Simulation summary

According to r2SCAN meta-GGA, MnCoRuZn (space group F-43m) has a volume per atom of 12.6 A^3/atom.

According to MACE-MPA-0 (machine-learned potential), gallium tantalate (space group Cmmm) has a volume per atom of 11.3 A^3/atom.

According to PET-MAD-S 1.6 (machine-learned potential), half-Heusler TiPtGe (space group F-43m) (+1.5% biaxial strain in the (110) plane) has a volume per atom of 17.8 A^3/atom.

According to HSE06 hybrid DFT, Cu2GeS2Te (space group Imm2) (-1% uniaxial strain along [010]) has a volume per atom of 21.2 A^3/atom.

At the WC level, barium hexafluoronickelate(IV) (space group R-3m) (+1% [1-100] uniaxial strain) shows a volume per atom of 13.5 A^3/atom.

At the r2SCAN+U level, plutonium oxyfluoride (space group P4/nmm) shows a volume per atom of 15.2 A^3/atom.

At the r2SCAN meta-GGA level, CaAmO(BO<sub>3</sub>) (space group Pnma) shows a volume per atom of 13.7 A^3/atom.

According to DFT (PBE), Sc4Fe7P2 (space group Pbam) has a volume per atom of 14.1 A^3/atom.

According to r2SCAN+U, SrFe<sub>2</sub>(P<sub>2</sub>O<sub>7</sub>)<sub>2</sub> (space group P-1) has a volume per atom of 12.3 A^3/atom. In experiments on it, the volume is 12.15 Å³/atom (298 K, diffraction).

According to SOGGA, ordered Sn<sub>0.4375</sub>Ge<sub>0.4375</sub>Si<sub>0.125</sub> (space group P3m1) (biaxial ε<sub>∥</sub> = -1%, (10-10) plane) has a volume per atom of 26.7 A^3/atom.

At the r2SCAN+rVV10 level, La<sub>6</sub>AuAs<sub>5</sub> (space group C2/m) shows a volume per atom of 29.4 A^3/atom.

At the r2SCAN meta-GGA level, tantalum arsenide (space group Pnma) shows a volume per atom of 17.8 A^3/atom.

At the r2SCAN meta-GGA level, Fe<sub>2</sub>NbGe (space group Fm-3m) shows a volume per atom of 13.2 A^3/atom.

According to r2SCAN meta-GGA, ScHf<sub>2</sub>Sb (space group Cmcm) has a volume per atom of 22.9 A^3/atom.

According to r2SCAN+U+rVV10, Bi<sub>2</sub>FeO(SeO<sub>3</sub>)<sub>2</sub>Cl<sub>3</sub> (space group P2<sub>1</sub>/m) has a volume per atom of 16.6 A^3/atom. When it is measured, the volume is 16.77 Å³/atom (90 K, diffraction).

At the SevenNet-l3i5+D3(BJ) (machine-learned potential) level, BaSrY<sub>2</sub>O<sub>5</sub> (space group P-1) (100% unlike-species pairs, P-1 ordering) shows a volume per atom of 16.8 A^3/atom.